Computed values

crystal	symmetry	system	lab value	functional	calculated band gap [eV]
(010)-oriented orthorhombic W₇Ag surface	Cmmm	thickness t = 6.6 Å	-	vdW-DF3-opt1	0.00
2H-MoSSe	-	nanosheet, 4-layer	MoSSe (P3m1): band gap = 1.96 eV (film, 1 layer, 13 K, scanning tunnelling spectroscopy)	DFT (LDA)	0.00
half-Heusler ZrRuTe	-	-	-	DFT-HSE06	1.75
monoclinic CsMnFe₂Br₈	Cm	-	-	r2SCAN+U+rVV10	0.95